Simulation summary

Q: What does HSE give for SrPt(SO4)2 [C2/m]?
A: The calculated direct band gap is 3.83 eV, the calculated electronic band gap Eg with SOC included is 3.76 eV and the calculated minimum direct band gap with spin-orbit coupling is 3.76 eV.

Q: What does r2SCAN+rVV10 give for amorphous 48.7Al₂O₃-19.3B₂O₃-31.9SiO₂ (mol%) (remark: a learned potential made the glass)?
A: The harmonic specific heat at 100 K is 0.259 kJ/(kg K), the harmonic specific heat at 150 K is 0.426 kJ/(kg K), the harmonic specific heat at 200 K is 0.572 kJ/(kg K), the harmonic specific heat at 250 K is 0.695 kJ/(kg K), the harmonic specific heat at room temperature is 0.796 kJ/(kg K) and the harmonic specific heat at 400 K is 0.945 kJ/(kg K).

Q: What does TPSS give for Hf₃TiIn [Imm2, No. 44] (+2% strain applied along the [100] axis)?
A: The electronic density of states near the Fermi level (within about 0.2 eV) is 1.070 states/eV per atom.

Task: estimate the r²SCAN result for LaScMg₂ [Fm3̄m, No. 225].
Answer: ΔEf -0.1 eV/atom

Q: What does r²SCAN give for Nb₂VB₄ [Immm, No. 71]?
A: The imaginary dielectric function ε2 (interband only) at 0.5 eV is 50, the imaginary dielectric function ε2 (interband only) at 0.75 eV is 36, the imaginary dielectric function ε2 (interband only) at 1 eV is 31, the imaginary dielectric function ε2 (interband only) at 1.25 eV is 25, the imaginary dielectric function ε2 (interband only) at 1.5 eV is 21 and the imaginary dielectric function ε2 (interband only) at 2 eV is 19.

Q: What does vdW-DF-C09 give for CdZn₂Se₃ [Imm2, No. 44]?
A: The calculated band gap Eg is 1.0 eV.

Q: What does r2SCAN+U+rVV10 give for FeWO₄Cl [P4/nmm, No. 129]?
A: The net magnetization is 0.0 μ_B/atom.

Task: estimate the DFT-LDA result for the ZrV₂Ga₄ (1 0 1) surface [I4/mmm, No. 139] (8.0 Å thick film).
Answer: electron work function 4.8 eV

Q: What does r2SCAN's bands fitted to HSE06's (with spin-orbit coupling) give for ZnInGaTe₄ [I4̄, No. 82]?
A: The bandgap of the input band structure (HSE06 with SOC) is 1.56 eV.

Q: What does r²SCAN give for Ni₈AgAu₃ [P6̄m2, No. 187] (at the lattice parameters of Ni₈AgIn₃)?
A: The electronic density of states near the Fermi level (within about 0.4 eV) is 1.180 states/eV per atom, the spin polarization ratio near the Fermi energy is -71.19 % and the highest spin moment of any atom is 0.807 Bohr magnetons.

Q: What does r2SCAN with spin–orbit coupling give for C₁₂H₁₄Br₂CdN₂ [P2₁/c, No. 14]?
A: The SOC-induced valence-band spin splitting is 0.00 meV, the spin-splitting parameter α of the valence band is 0.00 eV Å, the CB spin splitting is 0.00 meV and the CB spin-splitting coefficient α is 0.00 eV Å.

Task: estimate the r2SCAN+U result for NiFe₂V₃(PO₄)₆ [P1, No. 1].
Answer: nickel electric field gradient (Vzz) 1.20 ×10²¹ V/m², ηQ(Ni) 0.49, Ni NQCC (absolute value) 4.70 MHz and maximum nickel nuclear quadrupole resonance (NQR) frequency 2.44 MHz

Q: What does r²SCAN give for Zr₅Pd₉P₇ [Amm2, No. 38]?
A: The real part of the relative permittivity at 633 nm is 4.4 and the imaginary relative permittivity (2nk) at 633 nm is 19.

Q: What does r²SCAN give for HfAg₂Zn₃ [P4/mmm, No. 123]?
A: The width of the hyperbolic region is 0.00 eV and the mean ε2 over 800–2500 nm (interband only, no Drude term) is 51.

Task: estimate the r²SCAN result for Ti₂NiIr₂CuAl₂ [P4̄m2, No. 115].
Answer: elastic stiffness C11 334 GPa, elastic stiffness C12 94.7 GPa, elastic stiffness C13 178 GPa, elastic stiffness C33 250 GPa, elastic stiffness C44 124 GPa and elastic stiffness C66 39.1 GPa

Q: What does OFR2 give for Sn₆AsP₂Se₆ [C2/m, No. 12] (remark: doubtful: it includes the strain energy of another functional's geometry)?
A: The ΔEf is -0.3 eV/atom.

Q: What does r2SCAN and r2SCAN+rVV10 give for thallium gallium diselenide [I4/mcm, No. 140]?
A: The high-frequency dielectric constant is 8.49, the ionic part of the relative permittivity is 22.0, the refr. index is 2.91, the optical birefringence is 0.171, the normal-incidence reflectivity from ε∞ is 0.239 and the clamped-ion polarisability is 17.6 Å³ per formula unit.
In the lab, TlGaSe2 (C2/c) shows an electronic permittivity of 7.84 (in the basal plane, 300 K, Wemple-DiDomenico fit to the visible and near-infrared index) and a refractive index of 2.9 (single crystal, at 633 nm, light polarisation listed as parallel, [001] acoustic wave).

Task: estimate the r²SCAN result for Ti₆Co₂Ni [Fmmm, No. 69].
Answer: elastic stiffness C11 232 GPa, elastic stiffness C12 104 GPa, elastic stiffness C13 99.8 GPa, elastic stiffness C22 203 GPa, elastic stiffness C23 104 GPa and elastic stiffness C33 233 GPa

Q: What does r²SCAN give for LaAgOS [Pcca]?
A: The energy separation between the two highest valence bands is 0.04 eV.

Task: estimate the r²SCAN result for Sc₂Pd₃Ag₄ [C2/m, No. 12].
Answer: scandium electric field gradient (Vzz) 1.29 ×10²¹ V/m², ηQ(Sc) 0.32, Sc NQCC (absolute value) 6.86 MHz and maximum scandium nuclear quadrupole resonance (NQR) frequency 1.45 MHz

Q: What does HSE give for SrPdAg₄ [P6̄m2, No. 187]?
A: The electronic density of states near the Fermi level (within about 0.2 eV) is 0.268 states/eV per atom.

Task: estimate the r²SCAN result for K2Cu3RuF12 [C2].
Answer: net magnetization 0.0 μ_B/atom

Q: What does r²SCAN give for Co3NiAlGe3 [R3]?
A: The ρλ product along the least favorable axis is 155 ×10⁻¹⁶ Ω m².

Task: estimate the r²SCAN result for Dy₂OsB₆ [Pbam, No. 55].
Answer: elastic stiffness C11 476 GPa, elastic stiffness C12 62.9 GPa, elastic stiffness C13 114 GPa, elastic stiffness C22 505 GPa, elastic stiffness C23 97.0 GPa and elastic stiffness C33 448 GPa